Calculated properties

Calculations on Mo4Ta2Nb3 (#164) with PBEsol (remark: without LO-TO splitting) yield a highest optical phonon frequency at Γ of 247 1/cm. With PET-OMat-S (machine-learned potential), we obtain for GaRh2Fe (#123) (remark: without LO-TO splitting) a highest optical phonon frequency at Γ of 245 1/cm. Calculations on Al2Sr3As4 (#15) (-0.75% isotropic strain within the (100) plane) with r2SCAN (remark: without LO-TO splitting) yield a highest optical phonon frequency at Γ of 351 1/cm. With r2SCAN+rVV10, we obtain for NbO2I (#62) (remark: without LO-TO splitting) a highest optical phonon frequency at Γ of 765 1/cm. Calculations on Ag3GeP7 (P21/m) with r2SCAN (remark: without LO-TO splitting) yield a highest optical phonon frequency at Γ of 474 1/cm. With r2SCAN, we obtain for Si2CGe (#115) (uniaxial strain ε = -1% along [100]) (remark: without LO-TO splitting) a highest optical phonon frequency at Γ of 668 1/cm. With r2SCAN+rVV10, we obtain for AlAgCl5 (#15) (remark: without LO-TO splitting) a highest optical phonon frequency at Γ of 534 1/cm. Calculations on GaCuNi2 (#123) with PET-OMat-S (machine-learned potential) (remark: without LO-TO splitting) yield a highest optical phonon frequency at Γ of 267 1/cm. With HSE06, we obtain for Sr5Ta4O15 (P-3m1) (remark: without LO-TO splitting) a highest optical phonon frequency at Γ of 912 1/cm. With r2SCAN, we obtain for V4Co5Sb5 (I-4) (remark: without LO-TO splitting) a highest optical phonon frequency at Γ of 317 1/cm. With r2SCAN, we obtain for KCdCO3F (#188) (remark: without LO-TO splitting) a highest optical phonon frequency at Γ of 1442 1/cm. In experiments on it, the highest zone-centre phonon is 1432 cm⁻¹ (the peak of a broad band, by infrared spectroscopy, on a powder in KBr). Calculations on Pt12MnTi3 (#229) with PBEsol (remark: without LO-TO splitting) yield a highest optical phonon frequency at Γ of 226 1/cm. With PBEsol, we obtain for Y4NbV3Si4 (I-42m) (on the lattice of Sc4NbV3Si4) (remark: without LO-TO splitting) a highest optical phonon frequency at Γ of 412 1/cm. With PBEsol+D3, we obtain for Ag3Cs3P2 (#166) (remark: without LO-TO splitting) a highest optical phonon frequency at Γ of 323 1/cm. Calculations on Ga2Ag2LaSr (#164) with SevenNet-l3i5 (machine-learned potential) (remark: without LO-TO splitting) yield a highest optical phonon frequency at Γ of 135 1/cm. Calculations on PbCs2Cl5Br (#107) with PET-MAD-S 1.6 (machine-learned potential) (remark: without LO-TO splitting) yield a highest optical phonon frequency at Γ of 263 1/cm. With r2SCAN+rVV10, we obtain for InSb2Se (#12) (remark: has imaginary modes; without LO-TO splitting) a highest optical phonon frequency at Γ of 202 1/cm. With r2SCAN, we obtain for Ca2CrN3 (P-1) (remark: without LO-TO splitting) a highest optical phonon frequency at Γ of 914 1/cm. With r2SCAN+D4, we obtain for Bi2Mg2S4BrCl (#8) (remark: without LO-TO splitting) a highest optical phonon frequency at Γ of 344 1/cm. With MACE-MPA-0 (machine-learned potential), we obtain for CdK2RbCsAs2 (#160) (remark: without LO-TO splitting) a highest optical phonon frequency at Γ of 243 1/cm. With r2SCAN, we obtain for LiAlSi (F-43m) (remark: without LO-TO splitting) a highest optical phonon frequency at Γ of 376 1/cm. With PET-OMAD-S (machine-learned potential), we obtain for Ag3AsSe4 (#215) (-0.8% isotropic strain within the (111) plane) (remark: without LO-TO splitting) a highest optical phonon frequency at Γ of 231 1/cm. Calculations on CrB2O4 (#15) with r2SCAN+U (remark: without LO-TO splitting) yield a highest optical phonon frequency at Γ of 1141 1/cm. With r2SCAN+U, we obtain for CaLaMnNbO6 (Pc) (remark: without LO-TO splitting) a highest optical phonon frequency at Γ of 727 1/cm. With PBEsol, we obtain for Ni4W (#87) (uniaxial strain ε = +1.2% along [110]) (remark: without LO-TO splitting) a highest optical phonon frequency at Γ of 271 1/cm. With r2SCAN+rVV10, we obtain for TmCsSiS4 (#19) (remark: without LO-TO splitting) a highest optical phonon frequency at Γ of 573 1/cm. With EAM (force field), we obtain for Au5PtPdFe (#25) (remark: not the ground state; without LO-TO splitting) a highest optical phonon frequency at Γ of 182 1/cm. Calculations on CuAuPt2 (#123) (fixed Ni2AuCu cell) with PBEsol (remark: without LO-TO splitting) yield a highest optical phonon frequency at Γ of 296 1/cm. With r2SCAN, we obtain for AlAs3O9 (Cc) (remark: without LO-TO splitting) a highest optical phonon frequency at Γ of 1040 1/cm. Calculations on WAlCN (#156) with PBEsol (remark: without LO-TO splitting) yield a highest optical phonon frequency at Γ of 760 1/cm. Calculations on SnC2N2Se2 (#2) with rVV10 (remark: without LO-TO splitting) yield a highest optical phonon frequency at Γ of 2064 1/cm. Calculations on SnZnAsP (#9) with r2SCAN (remark: without LO-TO splitting) yield a highest optical phonon frequency at Γ of 334 1/cm.